Bi2CuO4 (space group I4cm) by r²SCAN and HSE06 (remark: signs depend on the cell's orientation) → e15 coefficient -0.37 C m⁻², e31 coefficient -0.79 C m⁻², e33 coefficient -0.52 C m⁻²
ScHfZn (space group I4mm) by DFT-r2SCAN → Hf quadrupolar coupling magnitude 375 MHz, Hf NQR frequency ν_NQR (highest line) 80.3 MHz, Vzz(Zn) -3.17 ×10²¹ V/m², zinc electric field gradient (EFG) asymmetry parameter 0.00, Zn quadrupolar coupling magnitude 9.34 MHz, Zn NQR frequency ν_NQR (highest line) 2.80 MHz
Zr10IrSb5 (space group I422) by DFT-r2SCAN → Sb 5p orbital occupancy per atom 3.6, antimony 5p band centre (filled states only, Fermi level at zero) -3.76 eV
AgScS2 (space group P-3m1), silver vacancy by r²SCAN with HSE06 band edges → E(-1/0) - E_VBM 0.01 eV, E_CBM - E(-1/0) 1.92 eV
K8Au6O (space group R-3) by DFT-r2SCAN → formation energy from the elements -0.46 eV atom⁻¹
Sr3Zn2Ge4 (space group C2/m) by DFT-r2SCAN → electron–phonon mass-enhancement parameter λ 0.38, relative contribution of the three lowest phonon branches to λ 32 %, Tc 0.12 K, anisotropic superconducting transition temperature 0.41 K, critical temperature Tc estimated with McMillan's equation 0.14 K, Tc (Allen-Dynes) 0.14 K
TlCuThSe3 (space group Cmcm), copper vacancy by DFT-HSE06 (remark: further charges may be stable) → E(-1/+1) - E_VBM 0.05 eV, E_CBM - E(-1/+1) 2.21 eV
AgIn4Bi (space group Pm) by DFT-HSE06 → formation energy from the elements 0.03 eV atom⁻¹
Zn4BeS5 (space group I-4m2), mobile holes (h⁺) by r²SCAN+SOC → peak τ-scaled power factor σS²/τ at 300 K 9.5 ×10¹⁰ W/(m K² s), peak τ-scaled power factor σS²/τ at 600 K 23 ×10¹⁰ W/(m K² s), peak τ-scaled power factor σS²/τ at 900 K 44 ×10¹⁰ W/(m K² s)
Cs2KPtO2 (space group Pnnm) by DFT-HSE06 → calculated band-gap energy 1.41 eV
(110)-oriented MgV2O6 surface (space group P-1), on: cation by DFT-r2SCAN → energy change upon CO adsorption on a metal or metalloid ion -0.49 eV, energy change upon H2O adsorption on a metal or metalloid ion -1.29 eV, cation-site adsorption energy of CO relative to that of H2O 0.80 eV
CuAlO2 (space group C2/m) by DFT-HSE06 → mean atomic volume 10.0 Å³ per atom [experimental value: CuAlO2 (R-3m): volume 10.04 Å³/atom (diffraction)]
Na2CuMnCl6 (space group P1) by DFT-HSE06 → calculated band-gap energy 2.22 eV
TaCo2Rh (space group P4/mmm) by DFT-r2SCAN → compression modulus 226 GPa
MoO3 (space group Pna21), at 300 K by DFT-r2SCAN → median vg (heat carriers, lowest-κ direction) 1.9 km s⁻¹, median phonon lifetime (heat-carrying modes, minimum-κ direction) 2.7 ps
ScGe2 (space group Cmcm) by r²SCAN+SOC → electronic density of states near the Fermi level (within about 0.2 eV) 0.378 states/eV per atom
Cd2HgSe2S (space group Cm) by DFT-r2SCAN → mean S–neighbor distance (4 nearest neighbors) 2.567 Å
In7AlAs8 (space group F-43m), Al vacancy by r²SCAN+rVV10 with HSE06 band edges (remark: further charges may be stable) → E(-3/+1) - E_VBM 0.52 eV, E_CBM - E(-3/+1) 0.18 eV
LiRhO2 (space group Fd-3m) by DFT-r2SCAN → distance between the nearest rhodium and oxygen atoms 2.06 Å, distance between the nearest lithium and oxygen atoms 2.18 Å
TbMg (space group Pm-3m) by DFT-r2SCAN → mean atomic volume 27.5 Å³ per atom [experimental value: volume 26.96 Å³/atom (diffraction)]
PbMn(SO4)2 (space group P43212) by r²SCAN+U → compression modulus 72 GPa
Nd3Co3Ga (space group Cmcm) by DFT-r2SCAN → formation energy from the elements -0.17 eV atom⁻¹
Zr2TiGeO8 (space group P2), aluminum at the germanium position, 1 of 4 replaced by DFT-HSE06 → calculated largest energy gap near the Fermi level 2.707 eV, calculated energy gap between occupied and unoccupied states 1.798 eV, total spin magnetic moment of the cell 1 Bohr magnetons, largest single-site spin moment (m_max) 0.435 Bohr magnetons
ZnPSeS2 (space group C2/m) by HSE06+D3 → formation energy from the elements -0.48 eV atom⁻¹